Formula  Space group  Case  Method  Result  experiment
Tl3Sr2USe6  C2/m  -  r2SCAN+rVV10  calculated direct band gap 1.28 eV; bandgap calculated with spin–orbit coupling (SOC) 1.14 eV  -
monoclinic Ni3PtO2(BO3)2  #12  for T = 300 K  r2SCAN+U  median v_g of heat-carrying phonons along the direction of lowest κ 2.6 km/s; median phonon scattering time for heat-carrying modes in the direction of poorest heat conduction 44 ps  -
(10-10) wurtzite GaN surface  #186  -  r2SCAN meta-GGA  semilocal electron affinity χ = E_vac − E_C 3.61 eV; surface ionisation potential from a semi-local functional 5.97 eV  surface electron affinity 4.06 eV ((10-10) face, scanning tunnelling spectroscopy in vacuum); GaN (P63mc): surface ionisation energy 7.5 eV (p-type; sum of electron affinity and band gap)
Al2TiO5 (010) deposited on InSe (0001) [P-6m2]  -  -  r2SCAN+rVV10 with HSE06 band edges  valence band step from InSe to Al2TiO5 -3.46 eV; conduction band step from InSe to Al2TiO5 0.159 eV  -
trigonal NiMnSe2  #164  -  r2SCAN meta-GGA  root-mean-square displacement of Ni along one axis at 298 K 0.095 Å; root-mean-square displacement of Mn along one axis at 298 K 0.104 Å; root-mean-square displacement of Se along one axis at 298 K 0.087 Å  -
cubic Cu6ScO8  #225  -  HSE06 hybrid DFT  calculated spin-resolved band gap (one channel) 2.55 eV  -
hexagonal AuCN  #183  -  r2SCAN + SOC  spin-orbit-induced spin splitting in the valence band 5 meV; VB spin-splitting coefficient α 0.31 eV Å; spin-splitting energy ΔE (CB) 32 meV; spin-splitting parameter α of the conduction band 1.1 eV Å  -
monoclinic Y8In2Ga  #12  -  r2SCAN meta-GGA  electron population outside the atomic regions per formula unit 0.19  -
trigonal KNiRuCl6  #149  -  HSE06 hybrid DFT  calculated E_gap 2.1 eV  -
orthorhombic BaPd2Si  #59  -  r2SCAN meta-GGA  near-Fermi-level density of states (DOS, window half-width ≈ 0.2 eV) 0.401 states/eV per atom  -
tetragonal WFeRh2  #123  -  r2SCAN meta-GGA  shortest Fe–Rh bond length 2.68 Å; shortest W–Rh bond length 2.68 Å  -
Bi2FeAlO6  Pc  -  r2SCAN+U  calculated E_gap 2.6 eV  -